tetragonal LaAgSb2 (P4/nmm, tetragonal); revPBE+D3; unit-cell parameter a: 4.362 Å; c lattice constant: 10.543 Å [lab value: a = 4.394, c = 10.868 Å (tetragonal layered, single crystal, 240 K, single-crystal X-ray diffraction)]